First-principles data

At the r2SCAN+rVV10 with HSE06 band edges level, hexagonal MoSe₂(0001) with a cubic BeS(110) overlayer, fit 2 shows a valence band lineup (BeS measured from MoSe₂) of -1.69 eV and a conduction band lineup (BeS measured from MoSe₂) of 0.987 eV.
At the r2SCAN level, MgZn2TeO6 (C2/c) shows a convex hull distance ΔE_hull of 89 meV/atom, a cohesive energy of the solid of 4.08 eV atom⁻¹, a ρ_calc of 5.02 g/cm³ and a formation energy per atom including spin-orbit coupling of -1.674 eV atom⁻¹.
At the PBEsol level, tetragonal Hf₂Ni₂GaBi (I4̄2d, no. 122) shows a ΔHf of -0.53 eV atom⁻¹.
At the vdW-DF3-opt2 level, monoclinic Au₂AgNiIn₂ (C2, no. 5) (+2% biaxial strain in the (010) plane) shows a density of states N(E) averaged over approximately EF ± 0.2 eV of 0.433 states/eV per atom.
According to r2SCAN+rVV10, tetragonal CaNi₂Ge₂ (I4/mmm, no. 139) has a net magnetic moment μ of 0.00 μ_B/atom.
According to r2SCAN+rVV10, Ga4BiSb2Te (I-42m) has an EFG tensor eigenvalue Vzz for Ga of 5.61 ×10²¹ V/m², an EFG asymmetry parameter η at the Ga site of 0.13, an absolute value of the nuclear quadrupole coupling constant of gallium of 23.2 MHz, a position of the highest-frequency peak in the gallium NQR spectrum of 11.6 MHz, an EFG tensor eigenvalue Vzz for Bi of -3.25 ×10²¹ V/m² and an EFG asymmetry parameter η at the Bi site of 0.00.
At the r2SCAN level, triclinic P₂Te₂SeS (P1̄, no. 2) shows a ΔHf of -0.01 eV atom⁻¹.
According to r2SCAN with HSE06 band edges, scandium-site zirconium in monoclinic Sr₂BiScO₆ (P2₁/c, no. 14) (in the growth that favours it most) has an E_form (EF at midgap) of -0.25 eV.
At the r2SCAN level, Mn7Ru6 (C2) shows a plasma energy ħω_p of 1.33 eV, an rms band velocity at the Fermi level of 1.16 ×10⁵ m/s, a ρ0λ product of 36.3 ×10⁻¹⁶ Ω m², a lowest plasma frequency ωp of 0.99 eV, an ωp,max of 1.79 eV and a ρλ along the most favorable axis of 21.8 ×10⁻¹⁶ Ω m².
At the HSE06 level, trigonal K₂LiTiCl₆ (P3̄m1, no. 164) shows a unit-cell parameter a of 7.048 Å, a c of 6.070 Å, a ρ_calc of 2.199 g/cm³ and a ⟨dNN⟩ of 2.625 Å.
At the r2SCAN+rVV10 level, amorphous Ge₂₀S₂₅Se₂₅Te₃₀ (remark: a learned potential made the glass) shows a harmonic specific heat at 500 K of 0.302 J/g·K and a harmonic specific heat at 600 K of 0.304 J/g·K.
According to r2SCAN, digenite (Cu₉S₅) has a ΔHf of -0.17 eV atom⁻¹.
At the r2SCAN level, monoclinic K₂SrPuO₄ (P2/m, no. 10) shows a convex hull distance ΔE_hull of 0.0 meV/atom, a cohesive energy of the solid of 4.93 eV atom⁻¹, a ρ_calc of 5.65 g/cm³ and a formation energy per atom including spin-orbit coupling of -2.680 eV atom⁻¹.
According to r2SCAN shifted to the HSE06 gap, rhombohedral CsBiF₆ (R3̄, no. 148) has a long-wavelength index of refraction of 1.52, a high-frequency dielectric constant ε∞ of 2.31, a n at 589 nm of 1.54, a double refraction at long wavelengths of 0.011, a birefringence value (Δn) at λ = 589 nm of 0.011 and a Vd of 47.
According to r2SCAN+U, La2CrSbO7 (Imma) (at 600 K) has a cubic-to-harmonic force ratio in percent at classical thermal displacements of 19, a percentage contribution of four-phonon processes to the scattering of heat-carrying phonons of 17 and a tunnelling contribution as a percentage of thermal conductivity of 27.
According to HSE06, monoclinic MgZn₂Se₃ (Cc, no. 9) has a high-frequency dielectric constant ε∞ of 5.37, an index of refraction of 2.32, a birefringence δ of 0.008, a sub-gap reflectivity R of 0.158 and an optical polarizability of 20.3 Å³ per formula unit.
According to r2SCAN with HSE06 band edges, sodium-site magnesium in tetragonal NaLi₃SiO₄ (I4₁/a, no. 88) (in the growth that favours it most) (remark: further charges may be stable) has a defect formation energy of the +1 charge state for EF at the valence band edge of -3.03 eV and a defect formation energy of the -1 charge state for EF at the valence band edge of 9.28 eV.
According to r2SCAN+rVV10, tetragonal AgIn₅Te₄Se₄ (P4̄2m, no. 111) has an average Bader charge of Ag of 0.10 e, an average Bader charge of In of 0.97 e, an average Bader charge of Te of -0.47 e and an average Bader charge of Se of -0.77 e.
According to r2SCAN, tetragonal Ti₃Ru₂Rh (P4/mmm, no. 123) has a bulk modulus B0 of 222 GPa.
At the GW (G₀W₀@r2SCAN) level, triclinic BiNiO₃ (P1̄, no. 2) shows a computed bandgap energy of 0.95 eV. Experiment gives it a band gap of 1.1 eV (triclinic distorted perovskite, powder, soft X-ray emission and absorption).
According to r2SCAN+U+rVV10, orthorhombic Tl₃Mn₂Br₃Cl₄ (Immm, no. 71) has a computed direct band gap of 3.74 eV and a computed energy gap including spin-orbit interaction of 3.29 eV.
According to r2SCAN, Sr3V2O8 (R-3m) has an electron density-of-states effective mass of 5.1 m_0, an effective density of states for electrons at room temperature of 2.9e+20 cm^-3, a CB1–CB2 separation of 0.23 eV, a hole effective mass mh* of 3.0 m_0, a hole DOS effective mass of 8.8 m_0 and an effective DOS Nv (T = 300 K) of 6.6e+20 cm^-3.
At the r2SCAN + SOC level, holes in NaPt3O4 (Pm-3n) (remark: The undoped crystal's own electrons and holes change the coefficient by 10 μV/K or more up to 10²¹ per cm³ at 300 K, up to 10²¹ at 600 K and up to 10²¹ at 900 K, and the second set's often at heavier doping and lower temperature too. Those values hang on the overlap, and on giving electrons and holes the same relaxation time. r2SCAN can close a real gap) shows a S (300 K, doping 1e+18 cm⁻³) of 4 μV K⁻¹, a S (300 K, doping 1e+19 cm⁻³) of 4 μV K⁻¹, a S (300 K, doping 1e+20 cm⁻³) of 3 μV K⁻¹ and a S (300 K, doping 1e+21 cm⁻³) of 1 μV K⁻¹.
According to r2SCAN, cubic Sc₁₂Ni₆Ag (Im3̄, no. 204) has an EFG tensor eigenvalue Vzz for Sc of -1.58 ×10²¹ V/m², an EFG asymmetry parameter η at the Sc site of 0.38, an absolute value of the nuclear quadrupole coupling constant of scandium of 8.42 MHz, a position of the highest-frequency peak in the scandium NQR spectrum of 1.78 MHz, an EFG tensor eigenvalue Vzz for Ni of -7.23 ×10²¹ V/m² and an EFG asymmetry parameter η at the Ni site of 0.86.